First-principles data

Formula  Space group  Case  measured  Method  Remark  Result
Na2S  P63/mmc  -  -  r2SCAN+rVV10  -  net magnetization 0.00 μ_B/atom
Ir1 Na1 O6 Sb1  P2/c, #13  -  -  r2SCAN meta-GGA  -  net magnetization 0.00 μ_B/atom
Br1 F1 Rb1  I4/mmm, #139  -  -  GW (G0W0@r2SCAN)  -  theoretical band gap 5.44 eV
Al9 Ge1 Pt4  R3m, #160  -  -  a learned potential, which relaxed it where DFT didn't  -  volume of the structure optimised with an ML potential alone 17.96 Å³ per atom; formation energy of the structure optimised solely with a machine-learnt potential -0.706 eV/atom; ML-predicted energy above hull at the ML-relaxed geometry 79 meV/atom
Ba2 Co1 F6  I4/mmm, #139  -  -  r2SCAN+U fit to orders, Monte Carlo  -  Néel point from a spin-model fit to magnetic orders 57 K
C1 Mo2 N1 Ru1 Ti1  Pmm2, #25  2 + 2 superlattice  -  rev-vdW-DF2  doubtful: it includes the strain energy of another functional's geometry  ΔE_f -0.40 eV/atom
In3 Sn1  I4/mmm, #139  -  -  PET-OMat-S (machine-learned potential)  -  G_H 5.04 GPa; Young's modulus (Voigt–Reuss–Hill average) 14.47 GPa; single-crystal elastic constant C11 40.34 GPa; single-crystal elastic constant C12 37.58 GPa; single-crystal elastic constant C13 36.45 GPa; single-crystal elastic constant C33 41.88 GPa
LiBaPo3  Cmcm  -  -  r2SCAN+rVV10  -  net magnetization 0.00 μ_B/atom
L21 YPd2In  -  -  -  GGA-PBEsol  -  ΔE_f -0.83 eV/atom
TaTiW2  P4/mmm  -  -  MACE-MPA-0 (machine-learned potential)  -  lowest optical-branch frequency at the BZ center (negative for an imaginary mode) 105.9 cm^-1
Nb1 P2 Ta1  P4/mmm, #123  -  -  MACE-MPA-0 (machine-learned potential)  -  G_H 86.43 GPa; Young's modulus (Voigt–Reuss–Hill average) 223.0 GPa; single-crystal elastic constant C11 287.7 GPa; single-crystal elastic constant C12 200.5 GPa; single-crystal elastic constant C13 39.33 GPa; single-crystal elastic constant C33 458.4 GPa
CdZnS2  P-3m1  -  -  rev-vdW-DF2  -  directional harmonic mean hole mass ⟨1/m_h*⟩⁻¹ 1.154 m0
Ba1 Cs1 S6 Ta2  Cm, #8  -  -  r2SCAN meta-GGA  -  density 5.36 g cm⁻³; energy relative to the most stable decomposition products 18 meV/atom; E_coh 5.21 eV/atom
KIrPbH6  F-43m  -  -  r2SCAN meta-GGA  -  net magnetization 0.00 μ_B/atom
T′-Eu2CuO4  -  -  -  r2SCAN meta-GGA  -  atomic volume 12.9 Å³ per atom
MoP  P-6m2  -  -  GGA-PBEsol  -  thermal pressure coefficient at 300 K (PBEsol) 3.69 MPa/K; magnitude of the PBEsol mean coefficient of linear thermal expansion α_L at 300 K 5.4 10⁻⁶/K
In1 Ni4 Th1  F-43m, #216  -  -  r2SCAN meta-GGA  -  density 10.69 g cm⁻³; energy relative to the most stable decomposition products 37 meV/atom; E_coh 4.81 eV/atom; DOS(E_F) 0.79 per eV per atom
CsCl-type RuSi  Pm-3m  +1.5% uniaxial strain along [110]  unstrained RuSi (P213): band gap = 0.31 eV (activated resistivity)  GGA-PBEsol  -  theoretical band gap 0.00 eV
rutile GeO2  P42/mnm  +1.5% biaxial strain in the (001) plane, other dimensions held  unstrained GeO2 (rutile, P42/mnm): band gap = 4.68 eV (10 K, optical absorption)  HSE06@PBE  -  theoretical band gap 3.09 eV
CaMnCr2O6  Amm2  -  -  GGA-PBEsol  -  density 4.20 g cm⁻³
Ag2 K1 S4 Sb1  I-42m, #121  -  -  r2SCAN meta-GGA  -  density 4.13 g cm⁻³; energy relative to the most stable decomposition products -1 meV/atom; E_coh 3.11 eV/atom
Bi1 Se1  P63/mmc, #194  -  -  PBE+D3(BJ)  -  N(E) within ~0.2 eV of E_F 0.506 states/eV per atom; ⟨v_F⟩ 7.962 10⁵ m/s; E − E(P-3m1) 157.5 meV/atom
Cr2 O6 Re1  P42/mnm, #136  transition: Curie  -  PBE force theorem  -  Weiss constant θ from force-theorem J_ij -247 K
Li1 Ni1 Sc2 Si2  P-62m, #189  -  -  r2SCAN meta-GGA  -  atomic volume 15.9 Å³ per atom